CuTlSe2 [I-42d]
functional: PET-OMAD-S (machine-learned potential)
min. optical phonon freq. at Γ (imag. as negative): 44.70 cm⁻¹
coefficient of linear expansion at 300 K averaged over the three principal axes: 8.745 ppm/°C
heat-capacity-weighted average of the mode Grüneisen parameters at 300 K: 0.906
isobaric heat capacity Cp at T = 300 K: 97.00 J/(mol K)
entropy at 298.15 K: 172.64 J/(mol K)
measured: standard entropy 176.1 J/(mol K) (298 K, EMF with Cu4RbCl3I2 solid electrolyte)

NaBaSi2O6 [Fm-3m]
functional: r²SCAN, harmonic
upper-to-lower edge frequency ratio of the lowest phonon band gap (r2SCAN, 1 if no gap): 1.08
zero-point vibrational energy (ZPVE) from the r2SCAN meta-GGA: 65.0 meV/atom
S_vib(298 K, r2SCAN): 176 J/(mol K)

RbSrAs [R-3m, #166], element: Sr
functional: a learned potential, harmonic, at constant volume, on a structure that the potential relaxed and DFT didn't
constant-volume heat capacity CV at 298 K (MLIP, harmonic approximation): 73.2 J/(mol K)

PtPb [P63/mmc]
functional: PET-OMAD-S (machine-learned potential)
min. optical phonon freq. at Γ (imag. as negative): 70.95 cm⁻¹
coefficient of linear expansion at 300 K averaged over the three principal axes: 19.22 ppm/°C
linear thermal expansivity normal to the c-axis at 300 K: 27.94 ppm/°C
c-axis coefficient of thermal expansion (CTE) at 300 K: 1.771 ppm/°C
heat-capacity-weighted average of the mode Grüneisen parameters at 300 K: 2.991
isobaric heat capacity Cp at T = 300 K: 51.62 J/(mol K)

Li2UF6 [P31m]
functional: PBEsol, harmonic
constant-volume heat capacity at 298 K (PBEsol, harmonic approximation): 195.3 J/(mol K)

ZrTiB4 [P6/mmm, #191]
functional: r²SCAN, quasi-harmonic to first order, at constant pressure, with the electrons' part, if any
constant-pressure heat capacity Cp at 300 K computed with the r2SCAN functional: 93.6 J/(mol K)

YPtSb [F-43m, #216]
functional: DFT-PBEsol
coefficient of linear expansion at 300 K averaged over the three principal axes: 9.450 ppm/°C
heat-capacity-weighted average of the mode Grüneisen parameters at 300 K: 1.825
isobaric heat capacity Cp at T = 300 K: 73.17 J/(mol K)
entropy at 298.15 K: 115.14 J/(mol K)

InGaP2 [P3m1]
functional: PET-OMAD-S (machine-learned potential)
min. optical phonon freq. at Γ (imag. as negative): 56.37 cm⁻¹
coefficient of linear expansion at 300 K averaged over the three principal axes: 4.407 ppm/°C
linear thermal expansivity normal to the c-axis at 300 K: 5.712 ppm/°C
c-axis coefficient of thermal expansion (CTE) at 300 K: 1.798 ppm/°C
heat-capacity-weighted average of the mode Grüneisen parameters at 300 K: 0.567
isobaric heat capacity Cp at T = 300 K: 89.64 J/(mol K)

Zr6OsPb2 [P-62m, #189], element: Os
functional: a learned potential, harmonic, on a structure that the potential relaxed and DFT didn't
upper edge divided by lower edge of the lowest-frequency gap in the phonon spectrum computed with a machine-learning force field (1 without a gap): 1.04
zero-point energy from a machine-learned potential: 23.8 meV/atom
MLIP vibrational entropy S_vib at 298 K: 359.1 J/(mol K)
Os-projected average phonon frequency ⟨ω⟩ (ML potential): 91 cm⁻¹
rms displacement of Os along one axis at 298 K from a machine-learned potential: 0.105 Å

Ca2ZnAl3 [P63/mmc, #194]
functional: PET-MAD, by thermodynamic integration
melting temperature Tm calculated with a foundation potential: 998 K
heat of fusion by a universal potential: 88.2 kJ/mol
ΔV_fus/V from a universal MLIP: 10.9 %

KCd4As3 [P4/mmm, #123], element: K
functional: PBEsol, harmonic
ratio of upper to lower edge frequency of the lowest phonon band gap (PBEsol, 1 if no gap): 1
PBEsol zero-point energy: 18.6 meV/atom
vibrational entropy at 298 K (PBEsol): 376.8 J/(mol K)
constant-volume heat capacity at 298 K (PBEsol, harmonic approximation): 195.2 J/(mol K)
normalized first moment of the K partial phonon DOS (PBEsol): 71 cm⁻¹
single-axis r.m.s. vibration amplitude of potassium at 298 K calculated with the PBEsol functional: 0.223 Å

Bi2TeO6 [P21/c, #14]
functional: a learned potential, harmonic, on a structure that the potential relaxed and DFT didn't
upper edge divided by lower edge of the lowest-frequency gap in the phonon spectrum computed with a machine-learning force field (1 without a gap): 1.07
zero-point energy from a machine-learned potential: 62.4 meV/atom
MLIP vibrational entropy S_vib at 298 K: 203.4 J/(mol K)

U3Zr2Ir15 [P4/mmm, #123]
functional: PBEsol, quasi-harmonic to first order, at constant pressure
PBEsol specific heat at constant pressure at 300 K: 494 J/(mol K)

NiAs-type LaI
functional: DFT-PBEsol
min. optical phonon freq. at Γ (imag. as negative): 86.45 cm⁻¹
coefficient of linear expansion at 300 K averaged over the three principal axes: 15.12 ppm/°C
linear thermal expansivity normal to the c-axis at 300 K: 13.97 ppm/°C
c-axis coefficient of thermal expansion (CTE) at 300 K: 17.42 ppm/°C
heat-capacity-weighted average of the mode Grüneisen parameters at 300 K: 1.779
isobaric heat capacity Cp at T = 300 K: 50.94 J/(mol K)

SrTlIn [P63mc, #186]
functional: PET-OMAD, quasi-harmonic to first order, at constant pressure (on a structure that the potential relaxed and DFT didn't)
MLIP-predicted specific heat at constant pressure at 300 K: 76.5 J/(mol K)

K8Se3S [Pm-3m, #221]
functional: PET-OMAD-S (machine-learned potential)
coefficient of linear expansion at 300 K averaged over the three principal axes: 31.98 ppm/°C
heat-capacity-weighted average of the mode Grüneisen parameters at 300 K: 1.513
isobaric heat capacity Cp at T = 300 K: 305.2 J/(mol K)
entropy at 298.15 K: 523.3 J/(mol K)